First-principles data

formula & space group & system & functional & volume [Å³/atom] & measured \\
\hline
Ir₂La₃Ge₄ & C2/m, No. 12 & - & r2SCAN & 22 & - \\
YInO3 & Pnma & - & r2SCAN+D3(BJ)-ATM & 13 & YInO3 (P63cm): volume = 13.86 Å³/atom (diffraction) \\
ScCdAsS & R3m, No. 160 & - & r2SCAN & 27 & - \\
RhTiAs & Pnma, No. 62 & - & LDA & 14 & volume = 14.88 Å³/atom (diffraction) \\
Cu₂Pt₅Ta & I4/mmm, No. 139 & - & r2SCAN & 15 & - \\
4Hb-TaSe2 & P63/mmc & -0.8% uniaxial strain along [11-20] & rev-vdW-DF2 & 22 & unstrained TaSe2 (P63/mmc): volume = 21.75 Å³/atom (diffraction) \\
Ba2CaSnTe4 & P2/m & - & r2SCAN+rVV10 & 37 & - \\
YbLa₂H₈ & Immm, No. 71 & - & r2SCAN & 11 & - \\
Sn₂GaGe & I4̄2d, No. 122 & - & r2SCAN & 29 & - \\
Ba2ScAl3O8 & P3 & - & r2SCAN & 16 & - \\
BF₃ & P6₃/m, No. 176 & - & HSE06+D3 & 15 & BF3 (P-1): volume = 14.54 Å³/atom (diffraction) \\
La2Ni2Ge2C & C2/m & - & r2SCAN & 19 & - \\
Sn₂LaCsO₆ & P4/mmm, No. 123 & [001] axis strained uniaxially by -1.5% & r2SCAN & 14 & - \\
BiSnZnSb & R3m, No. 160 & - & r2SCAN+rVV10 & 32 & - \\
Co₁₅V₂Zr₂ & R3̄m, No. 166 & - & r2SCAN & 12 & - \\
Rh₅Mg₂B₂Sb & P4/mbm, No. 127 & - & r2SCAN & 14 & - \\
B₂Al₅As₄P₃ & R3m, No. 160 & - & PET-OMat-S (machine-learned potential) & 20 & - \\
CuPdV₂ & P4/mmm, No. 123 & - & r2SCAN+SOC & 13 & - \\
TaS & P6̄m2, No. 187 & - & vdW-DF3-opt2 & 15 & - \\
ScNi4Ag & F-43m & - & r2SCAN & 13 & - \\
HgSe & P3221 & - & PET-MAD-S 1.6 (machine-learned potential) & 28 & HgSe (F-43m): volume = 28.07 Å³/atom (diffraction) \\
TlYSe₂ & R3̄m, No. 166 & - & SOGGA & 27 & - \\
Al₃Y₁₀Sb₃ & P6̄2m, No. 189 & - & r2SCAN & 28 & - \\
MoCrGe₂O₄ & R3̄m, No. 166 & SL with (m, n) = (1, 1) & PBEsol & 12 & - \\
CrSe & Cmcm, No. 63 & - & r2SCAN & 19 & CrSe (P63/mmc): volume = 17.97 Å³/atom (diffraction) \\
Pd₈Te & I4/mmm, No. 139 & [110] axis strained uniaxially by +0.75% & MACE-MPA-0 (machine-learned potential) & 16 & - \\
MnYS₃ & Pnma, No. 62 & - & r2SCAN & 19 & - \\
Sn₂InAuNi₈ & P3m1, No. 156 & - & HSE06 & 13 & - \\
Ba2V1.5As0.5O7 & P-1 & random alloy & r2SCAN & 16 & - \\
ordered Sn₀.₂₅Ge₀.₇₅ & I4̄2d, No. 122 & - & r2SCAN & 26 & - \\
Ca₃SF₃ & R3̄, No. 148 & - & r2SCAN & 18 & - \\
TiAl3-type Pt₃V & - & - & SevenNet-l3i5 (machine-learned potential) & 15 & volume = 14.36 Å³/atom (diffraction) \\